DFT-r2SCAN predicts that U2Co3Al (space group P6_3/mmc) (remark: metallic, and in good metals electrons carry most of the heat) has a bulk modulus divided by modulus of rigidity of 2.54, a longitudinal wave velocity of 4.17 km s⁻¹, a transverse acoustic velocity of 2.12 km s⁻¹, a mean sound velocity vm of 2.38 km s⁻¹, a Debye temperature of 290 K and a minimum lattice thermal conductivity of 0.78 W m-1 K-1.
DFT-r2SCAN predicts that YZr2As3 (space group Immm) (remark: metallic, and in good metals electrons carry most of the heat) has a bulk modulus divided by modulus of rigidity of 1.69, a longitudinal wave velocity of 5.55 km s⁻¹, a transverse acoustic velocity of 3.19 km s⁻¹, a mean sound velocity vm of 3.55 km s⁻¹, a Debye temperature of 379 K and a minimum lattice thermal conductivity of 0.86 W m-1 K-1.
DFT-r2SCAN predicts that CrIr2Zn (space group P4/mmm) (remark: metallic, and in good metals electrons carry most of the heat) has a bulk modulus divided by modulus of rigidity of 2.12, a longitudinal wave velocity of 4.99 km s⁻¹, a transverse acoustic velocity of 2.68 km s⁻¹, a mean sound velocity vm of 2.99 km s⁻¹, a Debye temperature of 374 K and a minimum lattice thermal conductivity of 1.0 W m-1 K-1.
DFT-r2SCAN gives SmCoAsO (space group P4/nmm) (remark: metallic, and in good metals electrons carry most of the heat) a bulk modulus divided by modulus of rigidity of 1.93, a longitudinal wave velocity of 4.83 km s⁻¹, a transverse acoustic velocity of 2.67 km s⁻¹, a mean sound velocity vm of 2.98 km s⁻¹, a Debye temperature of 352 K and a minimum lattice thermal conductivity of 0.89 W m-1 K-1.
DFT-r2SCAN gives YCoB4 (space group I4/mmm) (remark: metallic, and in good metals electrons carry most of the heat) a bulk modulus divided by modulus of rigidity of 1.27, a longitudinal wave velocity of 8.83 km s⁻¹, a transverse acoustic velocity of 5.47 km s⁻¹, a mean sound velocity vm of 6.04 km s⁻¹, a Debye temperature of 836 K and a minimum lattice thermal conductivity of 2.4 W m-1 K-1.
r2SCAN+rVV10 gives PdRhTe4 (space group P2/m) (remark: metallic, and in good metals electrons carry most of the heat) a bulk modulus divided by modulus of rigidity of 2.12, a longitudinal wave velocity of 3.47 km s⁻¹, a transverse acoustic velocity of 1.87 km s⁻¹, a mean sound velocity vm of 2.08 km s⁻¹, a Debye temperature of 214 K and a minimum lattice thermal conductivity of 0.48 W m-1 K-1.
DFT-r2SCAN predicts that Ti4ZnC2 (space group Cmcm) (remark: metallic, and in good metals electrons carry most of the heat) has a bulk modulus divided by modulus of rigidity of 1.55, a longitudinal wave velocity of 7.93 km s⁻¹, a transverse acoustic velocity of 4.67 km s⁻¹, a mean sound velocity vm of 5.18 km s⁻¹, a Debye temperature of 657 K and a minimum lattice thermal conductivity of 1.7 W m-1 K-1.
DFT-r2SCAN gives ReAl6 (space group Cmcm) (remark: metallic, and in good metals electrons carry most of the heat) a bulk modulus divided by modulus of rigidity of 1.55, a longitudinal wave velocity of 6.64 km s⁻¹, a transverse acoustic velocity of 3.91 km s⁻¹, a mean sound velocity vm of 4.34 km s⁻¹, a Debye temperature of 512 K and a minimum lattice thermal conductivity of 1.3 W m-1 K-1. Measurements on it find a Debye temperature of 400 K (calorimetric, low-temperature heat capacity).
DFT-r2SCAN gives Ba3In2O5F2 (space group I4/mmm) a bulk modulus divided by modulus of rigidity of 2.50, a longitudinal wave velocity of 4.88 km s⁻¹, a transverse acoustic velocity of 2.49 km s⁻¹, a mean sound velocity vm of 2.79 km s⁻¹, a Debye temperature of 325 K and a minimum lattice thermal conductivity of 0.84 W m-1 K-1.
r2SCAN+U predicts that CaYCr2O8 (space group F222) has a bulk modulus divided by modulus of rigidity of 2.66, a longitudinal wave velocity of 6.67 km s⁻¹, a transverse acoustic velocity of 3.34 km s⁻¹, a mean sound velocity vm of 3.75 km s⁻¹, a Debye temperature of 471 K and a minimum lattice thermal conductivity of 1.3 W m-1 K-1.
r2SCAN+rVV10 predicts that Nb2Sb2S7 (space group Imm2) has a bulk modulus divided by modulus of rigidity of 1.17, a longitudinal wave velocity of 3.71 km s⁻¹, a transverse acoustic velocity of 2.34 km s⁻¹, a mean sound velocity vm of 2.58 km s⁻¹, a Debye temperature of 261 K and a minimum lattice thermal conductivity of 0.54 W m-1 K-1.
DFT-r2SCAN gives CaRh2B2N (space group I4/mmm) (remark: metallic, and in good metals electrons carry most of the heat) a bulk modulus divided by modulus of rigidity of 2.74, a longitudinal wave velocity of 6.72 km s⁻¹, a transverse acoustic velocity of 3.33 km s⁻¹, a mean sound velocity vm of 3.74 km s⁻¹, a Debye temperature of 486 K and a minimum lattice thermal conductivity of 1.4 W m-1 K-1.